First-principles data

| Crystal | Space group | System | Theory | Result | measured |
|---|---|---|---|---|---|
| IrTi$_2$GaLi$_2$O$_8$ | P2$_1$2$_1$2$_1$ | - | r2SCAN+U | G-modulus 56 GPa; Young's modulus 149 GPa | - |
| Au5AgSb | P4/mmm | - | HSE12 | density of states within about 0.4 eV of the Fermi energy 0.286 states/eV per atom | - |
| germanium(II) sulfide | R3m | - | r2SCAN+D4 | volume per atom 20.8 Å3/atom | GeS (Pnma): volume 20.54 Å³/atom (diffraction) |
| KPuCO5 | P63/mmc | - | LDA+U | maximum local spin moment 2.355 Bohr magnetons | - |
| Hf$_4$C$_2$As | Cmcm | - | r²SCAN | real part of the dielectric function at 633 nm 0.82; imaginary part of the dielectric function at 633 nm 15 | - |
| BaIrTeO6 | P312 | - | r²SCAN | G-modulus 38.1 GPa; Young's modulus 101 GPa; Poisson ratio (ν) 0.33; density 6.57 g/cm³; modulus of hydrostatic compression 91.8 GPa; universal anisotropic index 1.1 | - |
| Ga₄CaBaO₈ | Imm2, orthorhombic | (1 1 0) facet, O-terminated, with GaO beneath, from the bulk band edges | HSE06 | surface ionization potential 8.01 eV | - |
| Na$_2$BO$_3$H | Pnma | at 300 kelvin | r²SCAN | constant-volume heat capacity 2.48 MJ/(m³ K) | - |